First-principles data

We ran HSE06 hybrid DFT on Ag3C2O6 (space group No. 2) and found that its largest unsigned sphere-projected magnetic moment among silver sites is 0.36 μ_B. When CuF8MnNa2 (space group No. 12) is calculated with HSE06 hybrid DFT, the largest unsigned sphere-projected magnetic moment among manganese sites is 2.53 μ_B and the largest unsigned sphere-projected magnetic moment among copper sites is 0.79 μ_B. When Cu12Mo3O36S5 (space group No. 6) is calculated with HSE06 hybrid DFT, the largest unsigned sphere-projected magnetic moment among copper sites is 0.78 μ_B and the largest unsigned sphere-projected magnetic moment among oxygen sites is 0.14 μ_B. We ran HSE06 hybrid DFT on Cl8CoLi3Na3 (space group No. 166) and found that its largest unsigned sphere-projected magnetic moment among cobalt sites is 2.70 μ_B. We ran HSE06 hybrid DFT on Cl6CrHgSb (space group No. 149) and found that its largest unsigned sphere-projected magnetic moment among chromium sites is 2.77 μ_B. We ran HSE06 hybrid DFT on Ac2CoO6Rh (space group No. 14) and found that its largest unsigned sphere-projected magnetic moment among cobalt sites is 2.61 μ_B, its largest unsigned sphere-projected magnetic moment among rhodium sites is 0.63 μ_B and its largest unsigned sphere-projected magnetic moment among oxygen sites is 0.11 μ_B. When CoCuF7 (space group No. 74) is calculated with HSE06 hybrid DFT, the largest unsigned sphere-projected magnetic moment among cobalt sites is 2.32 μ_B, the largest unsigned sphere-projected magnetic moment among copper sites is 1.29 μ_B and the largest unsigned sphere-projected magnetic moment among fluorine sites is 0.13 μ_B. We ran HSE06 hybrid DFT on CoO7P2Ra (space group No. 2) and found that its largest unsigned sphere-projected magnetic moment among cobalt sites is 2.60 μ_B. When MnNpO6Ti (space group No. 163) is calculated with HSE06 hybrid DFT, the largest unsigned sphere-projected magnetic moment among manganese sites is 4.32 μ_B and the largest unsigned sphere-projected magnetic moment among neptunium sites is 1.13 μ_B. When F6MgV (space group No. 12) is calculated with HSE06 hybrid DFT, the largest unsigned sphere-projected magnetic moment among vanadium sites is 0.78 μ_B. When NiSe2 (space group No. 12) is calculated with HSE06 hybrid DFT, the largest unsigned sphere-projected magnetic moment among nickel sites is 1.23 μ_B. We ran HSE06 hybrid DFT on Ir5O15Sr6 (space group No. 155) and found that its largest unsigned sphere-projected magnetic moment among iridium sites is 0.48 μ_B. As measured, Sr3ZnRhO6 (R-3c) has an ordered moment of 0.7 μB (for Rh, by neutron diffraction, on a powder). When Sr3ZnRhO6 (space group R-3c) is calculated with HSE06 hybrid DFT, the largest unsigned sphere-projected magnetic moment among rhodium sites is 0.58 μ_B. We ran HSE06 hybrid DFT on Rb2UOCl5 (space group I4mm) and found that its largest unsigned sphere-projected magnetic moment among uranium sites is 0.77 μ_B. When FeO6SnSr2 (space group No. 123) is calculated with HSE06 hybrid DFT, the largest unsigned sphere-projected magnetic moment among iron sites is 3.50 μ_B. When KZnPd2F8 (space group P-1) is calculated with HSE06 hybrid DFT, the largest unsigned sphere-projected magnetic moment among palladium sites is 0.32 μ_B.